{"formula": "Li4(BH4)(NH2)3", "sg": "I2_13, no. 199", "xc": "DFT (r2SCAN)", "remark": "signs depend on the cell's orientation", "ionic contribution to the electro-optic coefficient r41 [pm/V]": 0.12}
{"formula": "CaNi2In3", "sg": "Cmcm, no. 63", "xc": "DFT (r2SCAN)", "Ca-site V_zz [×10²¹ V/m²]": -2.99, "η_Q(Ca)": 0.18, "unsigned quadrupole coupling constant (QCC) of Ca [MHz]": 2.95, "Ca NQR frequency ν_NQR (highest line) [MHz]": 0.630, "Ni-site V_zz [×10²¹ V/m²]": 1.03, "η_Q(Ni)": 0.01}
{"formula": "Li2Tl2ThS4", "sg": "C2/m, no. 12", "xc": "DFT (r2SCAN)", "average electron effective mass [m0]": 0.58}
{"formula": "NdRh3B2", "sg": "P6/mmm, no. 191", "xc": "DFT (r2SCAN)", "nearest-neighbour Rh–B distance [Å]": 2.22, "Nd–Nd nearest-neighbor distance [Å]": 3.12}
{"formula": "C12H8AgN5O3", "sg": "C2, no. 5", "measured": "volume 11.46 Å³/atom (293 K, diffraction)", "xc": "r2SCAN+D3(BJ)-ATM", "volume per atom [Å3/atom]": 10.8}
{"formula": "C5H8ClN3", "sg": "C2/m", "xc": "r2SCAN+rVV10", "elastic constant C11 [GPa]": 35.8, "elastic constant C12 [GPa]": 14.6, "elastic constant C13 [GPa]": 10.3, "elastic constant C22 [GPa]": 38.2, "elastic constant C23 [GPa]": 11.3, "elastic constant C33 [GPa]": 16.0}
{"formula": "Yb2(CN2)3", "sg": "R-3c", "xc": "DFT (r2SCAN)", "300 K effective density of valence-band states N_V [cm^-3]": 3.4e+19, "valence-band separation E_v1 − E_v2 within the VBM spin channel [eV]": 0.07, "energy separation between the spin-up and spin-down valence-band maxima [eV]": 0.18}
{"formula": "Sr2RhPd3Ge4", "sg": "P-4m2, no. 115", "xc": "DFT (r2SCAN)", "shear modulus [GPa]": 28.4, "E-modulus [GPa]": 77.3, "Poisson ratio": 0.36, "D_calc [g/cm3]": 7.57, "K [GPa]": 93.3, "universal anisotropy index A^U": 2.2}
{"formula": "Mg4Nb2O9", "sg": "P-3c1, no. 165", "case": "Ti_Nb", "xc": "hybrid DFT (HSE06)", "charge-state transition level (+2/+1) referenced to the VBM [eV]": 0.25, "charge-state transition level (+2/+1) under the CBM [eV]": 5.02, "charge-state transition level (+1/0) referenced to the VBM [eV]": 0.84, "charge-state transition level (+1/0) under the CBM [eV]": 4.43, "charge-state transition level (0/−1) referenced to the VBM [eV]": 0.87, "charge-state transition level (0/−1) under the CBM [eV]": 4.40}
{"formula": "orthorhombic ZnSiN2", "sg": "Pna2_1, no. 33", "case": "under +1.8% shear between [001] and [100]", "xc": "optB86b-vdW", "calculated smallest valence-to-conduction band gap at the same k-point [eV]": 3.710}
{"formula": "GdScPb", "sg": "I4/mmm, no. 139", "xc": "DFT-PBEsol", "formation energy [eV per atom]": -0.53}
{"formula": "In3Ga4As7", "sg": "R3, no. 146", "xc": "hybrid DFT (HSE06)", "calculated widest gap in the density of states around E_F [eV]": 0.841, "calculated occupied-unoccupied gap [eV]": 0.841}
{"formula": "YPd2In", "sg": "Fm-3m", "xc": "DFT (r2SCAN)", "volume per atom [Å3/atom]": 19.2}
{"formula": "SrMoN3", "sg": "P1, no. 1", "xc": "DFT (r2SCAN)", "remark": "without LO-TO splitting", "top zone-centre optical mode [1/cm]": 976}
{"formula": "V2Mn3Al", "sg": "P4/mmm", "xc": "PET-OMat-S (machine-learned potential)", "volume per atom [Å3/atom]": 12.2}
{"formula": "KCaBr3", "sg": "Cmcm, no. 63", "xc": "r2SCAN+rVV10", "energy separation between the two highest valence bands [eV]": 0.00}
{"formula": "Ba2SnTe4", "sg": "P2_1/c, no. 14", "xc": "r2SCAN+rVV10", "formation energy relative to the convex hull [meV atom⁻¹]": 16, "cohesive energy of the solid [eV per atom]": 3.86, "D_calc [g/cm3]": 5.49, "ΔH_f (incl. SOC) [eV per atom]": -1.295}
{"formula": "hcp Tc", "measured": "shear modulus 123 GPa (hcp, polycrystal, 298 K), Young's modulus 318 GPa (hcp, polycrystal, 298 K), Poisson's ratio 0.31 (hcp)", "xc": "r2SCAN+rVV10", "G (polycrystalline average) [GPa]": 136, "isotropic Young's modulus [GPa]": 358, "Poisson's ratio (polycrystalline average)": 0.317, "C11 [GPa]": 520, "C12 [GPa]": 262, "C13 [GPa]": 197}
{"formula": "PtP2O6", "sg": "Pmna, no. 53", "case": "Va_Pt", "xc": "r2SCAN with HSE06 band edges", "remark": "further charges may be stable", "0–0 transition energy for electron capture starting from charge state -1 [eV]": 2.47, "Franck-Condon shift d_FC for capture of an electron by a center of charge -1 [eV]": 0.70, "average phonon energy for electron capture in charge state -1 [meV]": 117, "lower bound to the Huang-Rhys S factor for electron capture at a centre in charge state -1": 6.0, "classical energy barrier to non-radiative electron capture by the defect in charge state -1 [eV]": 1.13, "free-to-bound emission peak (radiative electron capture, initial q = -1) [eV]": 1.78}
{"formula": "BaNi2F6", "sg": "P-31m, no. 162", "xc": "r2SCAN+U", "remark": "the magnetic order is undecided", "maximum on-site magnetic moment [μ_B]": 1.75, "magnetization [T]": 0.34, "energy advantage of parallel spin alignment over the best alternative arrangement [meV per magnetic atom]": 0.0}
{"formula": "Li4VF7", "sg": "F-43m, no. 216", "xc": "r2SCAN+U", "volume per atom [Å3/atom]": 11.8}
{"formula": "V4Cr3Co", "sg": "Pmmm, no. 47", "xc": "DFT (r2SCAN)", "magnetic moment per atom [μB per atom]": 0.15}
{"formula": "CdSnBr4", "sg": "C2/m, no. 12", "xc": "r2SCAN+rVV10", "electron effective mass along the b axis [m0]": 0.38, "electron mass 11° off the ab-plane normal [m0]": 0.51, "electron m* at 11° relative to the a axis [m0]": 1.6}
{"formula": "NbRh3 on GaSb(001)", "xc": "DFT (r2SCAN)", "interfacial energy [J m⁻²]": 0.31}